Formula & Space group & Theory & Remark & Formation energy [eV/atom] & expt. \\
\hline
tetragonal Ti$_2$MoGa & P4/mmm, No. 123 & r²SCAN & - & -0.4 & - \\
cubic ZrAl$_3$ & - & r²SCAN & - & -0.5 & ZrAl3 (D023 tetragonal (tI16), I4/mmm): formation enthalpy = -206.4 kJ/mol (298 K, solution calorimetry in liquid Al) \\
monoclinic TlMgSbTe$_3$ & P2$_1$/m, No. 11 & r²SCAN+rVV10 & - & -0.5 & - \\
trigonal HfFeS$_2$ & P$\bar{3}$1m, No. 162 & rSCAN & not the ground state; doubtful: it includes the strain energy of another functional's geometry & -1.0 & - \\
orthorhombic La$_6$RuAg$_5$ & Cmmm, No. 65 & r²SCAN & - & -0.3 & - \\
hexagonal Mg$_7$Ga & P$\bar{6}$m2, No. 187 & MACE-MPA-0 (machine-learned potential) & - & 0.0 & - \\
PCl5 & P21/c & r²SCAN+D3(BJ) & - & -0.8 & PCl5 (P4/n): formation enthalpy = -106 kcal/mol (relative to white phosphorus) \\
monoclinic Sr$_2$Ca$_2$Cd$_2$As$_2$SbP & Cm, No. 8 & PBEsol & - & -0.9 & - \\
orthorhombic Sc$_2$Mg$_2$Hf$_3$ & Cmmm, No. 65 & r²SCAN & - & 0.1 & - \\
monoclinic CsTlThTe$_3$ & P2$_1$/m, No. 11 & r²SCAN+rVV10 & - & -1.2 & - \\
tetragonal NaGaSi & P4/nmm, No. 129 & LDA & - & 0.0 & - \\
tetragonal antiperovskite Li$_2$HOCl & - & MS1 & doubtful: it includes the strain energy of another functional's geometry & -1.7 & - \\
LaNiB & Cmce & r²SCAN & - & -0.4 & - \\
tetragonal Fe$_2$Am$_2$O$_3$Se$_2$ & I4/mmm, No. 139 & r²SCAN & - & -1.9 & - \\
cubic NaRaTiNbO$_6$ & F$\bar{4}$3m, No. 216 & r²SCAN & - & -3.0 & - \\
monoclinic KNaCdO$_2$ & C2/m, No. 12 & r²SCAN & - & -1.3 & - \\
trigonal HfTiNbN$_3$ & P3m1, No. 156 & r²SCAN & - & -1.6 & - \\
tetragonal NdCu2Ga2 & #139 & r²SCAN & - & -0.5 & - \\
orthorhombic Sr$_4$ZnO$_5$ & Pca2$_1$, No. 29 & r²SCAN & - & -2.7 & - \\
tetragonal AgZn$_2$TlS$_4$ & I$\bar{4}$2m, No. 121 & PBEsol & - & -0.5 & - \\
tetragonal Li$_2$HgSiTe$_4$ & I$\bar{4}$2m, No. 121 & r²SCAN+rVV10 & - & -0.5 & - \\
triclinic Sb$_3$AsO$_6$ & P$\bar{1}$, No. 2 & r²SCAN+rVV10 & - & -1.4 & - \\
tetragonal CdIr$_2$Ga$_2$ & P4/mbm, No. 127 & HSE06 & doubtful: it includes the strain energy of another functional's geometry & -0.4 & - \\
tetragonal TiRhCu$_2$ & I4/mmm, No. 139 & r²SCAN & - & -0.4 & - \\
SrPb5S6 & C2/m & r²SCAN+SOC & - & -0.9 & - \\
PbCePa2O8 & I-4m2 & r²SCAN & - & -3.4 & - \\
orthorhombic KTb$_2$CuTe$_4$ & Cmcm, No. 63 & r²SCAN & - & -1.4 & - \\
cubic CsRbV$_2$N$_4$ & F$\bar{4}$3m, No. 216 & SevenNet-0 (machine-learned potential) & - & -0.8 & - \\
trigonal Nb$_3$Co$_8$Zn & P3m1, No. 156 & SCAN+rVV10 & doubtful: it includes the strain energy of another functional's geometry & -0.1 & - \\
monoclinic Sr$_2$Pd$_6$Sb & C2/m, No. 12 & r²SCAN & - & -0.6 & - \\
monoclinic ScMo$_5$ & C2/m, No. 12 & r²SCAN & - & 0.0 & - \\
tetragonal YAuTe$_2$ & P$\bar{4}$2$_1$m, No. 113 & r²SCAN+rVV10 & - & -1.0 & - \\